Task: estimate the DFT-r2SCAN result for Eu(BH₄)₃ (space group Fm-3c).
Answer: largest spin moment within a sphere 6.03 μB, mean spin splitting in the top 1 eV of filled states 0.017 eV and mean spin splitting in the bottom 1 eV of empty states 0.002 eV

Q: What does r²SCAN+U give for Na₁₀Mn₂O₉ (space group P-1)?
A: The field gradient Vzz (Mn) is -6.09 ×10²¹ V/m², the field gradient's asymmetry (Mn) is 0.62, the quadrupole coupling size (Mn) is 48.6 MHz and the highest NQR line (Mn) is 13.7 MHz.

Q: What does r²SCAN+U give for Ni₂ScGeO₆ (space group P1)?
A: The shear modulus is 93.6 GPa, the Young's modulus is 244 GPa, the Poisson ratio is 0.30, the density is 5.51 g/cm³, the hydrostatic bulk modulus is 204 GPa and the universal anisotropy index is 0.20.

Q: What does HSE06+D3(BJ) give for Co_{Ga} in gallium(II) sulfide (GaS) (space group R-3m) (substituted fraction x = 1/14) (remark: doubtful)?
A: The calculated widest gap near the Fermi level is 0.833 eV.
In the lab, GaS (3-layer polytype, R-3m) shows a band gap of 2.55 eV (film, room-temperature photoluminescence).

Task: estimate the r²SCAN+rVV10 result for amorphous Zr50Hf30La20 oxynitride with 15% N (remark: a learned potential made the glass; this method failed its lab check; its conductivities tend to be low).
Answer: Allen-Feldman thermal conductivity at 300 K 0.829 W/(m K) and thermal diffusivity at 300 K 0.348 mm²/s

Q: What does r²SCAN+U+rVV10 give for CoRh₂F₁₁ (space group Iba2)?
A: The net moment is 0.43 μB/atom.

Q: What does DFT-r2SCAN give for La2Zn2Sn (space group P4/mbm)?
A: The mean Bader basin volume (La) is 25.2 Å³, the mean Bader basin volume (Zn) is 21.7 Å³ and the mean Bader basin volume (Sn) is 34.3 Å³.

Task: estimate the DFT-r2SCAN result for Cs₃LaSb₂O₆ (space group P-3m1).
Answer: energy of formation -2.13 eV/atom